Calculated properties

Q: What does r2SCAN give for RuCuZnGa (F-43m)?
A: The imaginary part of the interband dielectric function at 0.5 eV is 26, the imaginary part of the interband dielectric function at 0.75 eV is 28, the imaginary part of the interband dielectric function at 1 eV is 21, the imaginary part of the interband dielectric function at 1.25 eV is 17, the imaginary part of the interband dielectric function at 1.5 eV is 17 and the imaginary part of the interband dielectric function at 2 eV is 12.

Task: estimate the r²SCAN+rVV10 result for RaMnS2 (Cmcm).
Answer: me* 0.73 m0

Task: estimate the r2SCAN result for MnCo2 (Fd-3m).
Answer: reflectance (λ = 450 nm) 57 %, reflectance (λ = 550 nm) 58 %, reflectance (λ = 633 nm) 57 % and reflectance (λ = 650 nm) 58 %

Task: estimate the r2SCAN result for Ta2WRu2 (I4mm) (on the lattice of Ta2WMo2).
Answer: mean nearest-neighbour distance 2.732 Å and avg. NN distance at the Ru site (8 neighbors) 2.788 Å

Task: estimate the r²SCAN+rVV10 result for La2YMgN (P4/mmm).
Answer: shortest Y–N distance 2.38 Å, shortest La–N distance 2.61 Å and shortest La–Mg distance 3.54 Å

Task: estimate the HSE06 result for SnTe (R3m).
Answer: computed minimum vertical gap between the valence and conduction bands 0.34 eV and computed band-gap energy (incl. SOC) 0.18 eV
In the lab, SnTe (NaCl type, Fm-3m) shows a band gap of 0.18 eV (300 K) and a band gap of 0.18 eV (at L).

Q: What does r²SCAN+rVV10 give for I-42d CaGeN2(110) on Fm-3m PbTe(111)?
A: The interface separation energy is 0.69 J m⁻², the smallest cross-interface atomic separation is 2.25 Å and the interface dipole Δ is -0.42 eV.

Q: What does r²SCAN+rVV10 give for Ca3MgTe4 (Cmmm) (remark: without LO-TO splitting)?
A: The highest optical phonon frequency at Γ is 238 1/cm.

Q: What does r²SCAN+U+SOC give for SrNiO3 (P63mc)?
A: The S (undoped, τ ∝ 1/DOS, 900 K) is 807 uV/K.

Task: estimate the r2SCAN result for Ti6MoRu5 (Immm).
Answer: 3d orbital population per Ti atom (occupied states) 2.8, occupied Ti 3d band centre relative to EF -2.12 eV, 4d orbital population per Mo atom (occupied states) 5.6, occupied Mo 4d band centre relative to EF -1.68 eV, 4d orbital population per Ru atom (occupied states) 7.4 and occupied Ru 4d band centre relative to EF -2.57 eV

Q: What does r2SCAN give for InSi23 (Pm-3n)?
A: The shear modulus G is 52.3 GPa, the Young's modulus is 130 GPa, the Poisson's ratio σ is 0.24, the ρ_calc is 2.37 g/cm3, the bulk modulus (K) is 82.7 GPa and the universal anisotropy index (5G_V/GR + KV/KR − 6) is 0.04.

Q: What does r2SCAN give for PdPtAg2 (P63/mmc)?
A: The average Bader volume of Pd is 16.1 Å^3, the average Bader volume of Pt is 17.6 Å^3 and the average Bader volume of Ag is 15.1 Å^3.

Task: estimate the r2SCAN result for Nb4MoGe3 (I4/mcm).
Answer: ρ × λ (worst axis) 21.6 ×10⁻¹⁶ Ω m²

Task: estimate the PBEsol+SOC result for TaW7 (P4/mmm).
Answer: relative increase in electrical resistivity with temperature at 300 K 0.37 % per K, electrical resistivity at 77 K 0.78 μΩ-cm, ρ_wire (8 nm, 300 K, best of three axes) 21 μΩ-cm, electronic mean free path λ at T = 300 K weighted by contribution to the current 24 nm, Drude scattering time τ at 300 K 23 fs and electron thermal conductivity ke at 300 K (WF law) 120 W/m·K

Task: estimate the r²SCAN+rVV10 result for a dilute P solute in Cu2GeTe3 (Imm2) (remark: it replaces Te; with a chemical potential of -0.14 eV for the replaced atom).
Answer: solution energy referenced to the solute's elemental chemical potential -0.15 eV

Q: What does r²SCAN+rVV10 give for Rh (110) [Fm-3m]/Lu2O3 (110) [Ia-3] (remark: this method failed a lab check: work of separation)?
A: The interface separation energy is 2.23 J m⁻².

Q: What does r²SCAN+U give for Cu3(BO3)2 (P-62m) (remark: the magnetic order is undecided)?
A: The magnetic moment per atom is 0.09 μ_B/atom.

Q: What does r2SCAN give for CuVO3F (P-1)?
A: The elastic stiffness constant C44 is 51.7 GPa, the elastic stiffness constant C55 is 45.6 GPa, the elastic stiffness constant C66 is 70.9 GPa, the elastic stiffness constant C14 is -5.5 GPa, the elastic stiffness constant C15 is 12.8 GPa and the elastic stiffness constant C16 is -39.8 GPa.

Task: estimate the r²SCAN+SOC result for holes in scheelite SrWO4 (I41/a).
Answer: Seebeck coefficient at 600 K and a carrier concentration of 1e+18 cm⁻³ 810 uV/K, Seebeck coefficient at 600 K and a carrier concentration of 1e+19 cm⁻³ 612 uV/K, Seebeck coefficient at 600 K and a carrier concentration of 1e+20 cm⁻³ 415 uV/K and Seebeck coefficient at 600 K and a carrier concentration of 1e+21 cm⁻³ 224 uV/K

Q: What does r2SCAN give for a neutral O vacancy in BaGe2O5 (Cmce) (site 8f at 0 -0.01 0.24, O-rich)?
A: The formation energy without structural relaxation is 4.04 eV and the net moment change is 0.0 μ_B.

Task: estimate the HSE06 result for BaZn2GaSi (I4mm).
Answer: lowest q = 0 optical phonon frequency ν_opt (minus sign if imaginary) 83.37 1/cm

Q: What does r²SCAN+rVV10 give for the 237Np Mössbauer spectrum of Tl3Pb2NpTe6 (C2/m)?
A: The isomeric shift of Np referred to NpAl2 is 2 mm/s.

Task: estimate the r²SCAN+rVV10 result for C6H8CuIN2 (P21/c).
Answer: 2p orbital population per C atom (occupied states) 2.6, centre of gravity of the occupied C 2p states with respect to the top of the valence band -6.59 eV, 5p orbital population per I atom (occupied states) 5.5 and centre of gravity of the occupied I 5p states with respect to the top of the valence band -3.10 eV

Q: What does r2SCAN give for HfCoAs (Pnma)?
A: The imaginary part of the interband dielectric function at 3 eV is 16 and the imaginary part of the interband dielectric function at 5 eV is 9.4.

Q: What does r2SCAN give for SnGeSe4 (C2) (-2% uniaxial strain along [100])?
A: The lowest q = 0 optical phonon frequency ν_opt (minus sign if imaginary) is 49.97 1/cm.

Q: What does r2SCAN give for Y2AuS (Cmcm)?
A: The unscreened Drude plasma frequency ħω_p is 3.55 eV, the lowest of the three principal unscreened plasma energies is 1.92 eV, the position of the lowest plasmon resonance is 14.27 eV, the Q_LSP (−ε′/ε″) at 633 nm is 0.43, the opaque-surface solar absorptance α_sol is 44 % and the T_vis of a 10 nm film is 49 %.

Task: estimate the r2SCAN result for KBiS2 (R3m).
Answer: volume 27.5 Å3/atom
Experimentally, KBiS2 (R-3m) has a volume of 27.18 Å³/atom (293 K, diffraction).

Q: What does r²SCAN+rVV10 give for GdBr2Cl (C2/m)?
A: The TN is 3.0 K, the mean-field critical temperature is 7.1 K, the Weiss constant θ is -7.3 K, the spin-wave bandwidth is 0.52 meV, the maximum magnon velocity v_max is 0.23 km/s and the magnon velocity (minimum) is 0.04 km/s.

Q: What does r²SCAN+U give for SrMnO3 (C2221) (at 300 K)?
A: The 100 × F_cubic/F_harmonic at classical thermal displacements is 14, the percentage contribution of four-phonon processes to the scattering of heat-carrying phonons is 12 and the percentage contribution of tunneling to thermal conductivity is 19.

Q: What does HSE06 give for a vacant aluminum site in theta-Al2O3 (site 4i at 0.09 0 0.3)?
A: The spectral width of the emission at T = 300 K (e⁻ capture, initial q = -2) is 0.83 eV.

Task: estimate the rMS-RPBEl result for chalcopyrite MgSiAs2 (I-42d).
Answer: ΔEf -0.34 eV atom⁻¹

Q: What does r²SCAN+rVV10 give for non-crystalline Ga8Sb48Te44 (remark: a learned potential made the glass)?
A: The density d is 5.86 g/cm3.